Calculated properties

TaHfZn3N5 (#4)
functional: r2SCAN
volume: 12.9 Å³ per atom

boron phosphide (BP) (#187)
functional: WC
formation energy: 0.81 eV per atom
measured: BP (cubic, F-43m): formation enthalpy -115.5 kJ/mol (298 K)

ordered VSe0.25S1.75 (#186)
functional: r2SCAN+rVV10
volume: 18.1 Å³ per atom

NaLiN2O6 (#14)
functional: r2SCAN
density: 2.37 g/cm³
energy above competing phases: 6 meV/atom
cohesive energy: 3.94 eV/atom

AlPb (P4/mmm)
functional: EAM (force field)
remark: doubtful: the cell and its end members may not have kept one structure
energy of mixing from Pb and Al in the Fm-3m structure: 234.5 meV/atom

ZnK2Te2 (#139)
functional: HSE06
computed band gap: 2.99 eV
measured: ZnK2Te2 (Ibam): band gap 3.0 eV (powder, optical)

TiFeF8 (#12)
functional: r2SCAN+U+rVV10
volume: 12.2 Å³ per atom

MgO (Fm-3m), +1.6% uniaxial strain along [001]
functional: rigid-ion Morse (force field)
energy relative to the unstrained cell: 1.698 meV/atom
uniaxial stress, positive in tension: 3.472 GPa

Zn4ScNaN4 (#10)
functional: PET-OMAD-S (machine-learned potential)
shear modulus (Hill average): 79.17 GPa
Young's modulus (Hill average): 196.4 GPa
Poisson's ratio (Hill average): 0.240
longitudinal speed of sound in a polycrystal: 6.378 km/s
transverse speed of sound in a polycrystal: 3.728 km/s
elastic Debye temperature: 549.5 K

HfRb2Se3 (#15)
functional: r2SCAN+rVV10
density: 4.84 g/cm³
cohesive energy: 4.31 eV/atom

Gd2CBr2 (P-3m1)
functional: r2SCAN+rVV10
volume: 24.4 Å³ per atom

GaGeSe (R-3m)
functional: GLLB-SC
computed excess of the least direct gap over the band gap in GLLB-SC: 0.00 eV

cryolite-type sodium aluminum hexahydride
functional: PBE
shear modulus: 19.4 GPa
Young's modulus: 48 GPa

ZnLi4P2 (#160), temperature: 300, carriers: holes, doping: 19
functional: AMSET in r2SCAN
Seebeck coefficient with 10¹⁹ holes per cm³ at 300 K by AMSET: 292 μV/K

SnMnCl6 (#146), two-dimensional (2D) nanosheet, 1-layer slab
functional: rev-vdW-DF2
cleavage energy: 0.19 J/m²

Sr2CoH5 (I4mm)
functional: r2SCAN+rVV10
density: 3.94 g/cm³
energy above competing phases: 42 meV/atom
cohesive energy: 3.11 eV/atom

CoFeB2 (#38)
functional: PET-OMat-S (machine-learned potential)
lowest optical phonon at the zone centre (negative if imaginary): 218.6 cm⁻¹

CuPt2Mg (#225)
functional: PBE
formation energy: -0.49 eV per atom

AlIn2BN4 (#156), at 8 gigapascals
functional: GW (G0W0 from PBEsol)
computed band gap: 1.63 eV

B1 rubidium hydride
functional: PBE
volume: 27.7 Å³ per atom
measured: volume 27.50 Å³/atom (diffraction)

Mo3Al (#123)
functional: PBE
remark: doubtful
density of states within about 0.2 eV of the Fermi level: 0.875 states/eV per atom
mean Fermi velocity: 3.316 10⁵ m/s

InRbTe2 (#140)
functional: PBE
density: 4.89 g/cm³
cohesive energy: 2.69 eV/atom

boron nitride (BN) (#216), uniaxial [110] strain of +2.4%
functional: WC
mean electron effective mass: 0.38 electron masses

Rb2Te3 (Pnma)
functional: r2SCAN
formation energy: -0.88 eV per atom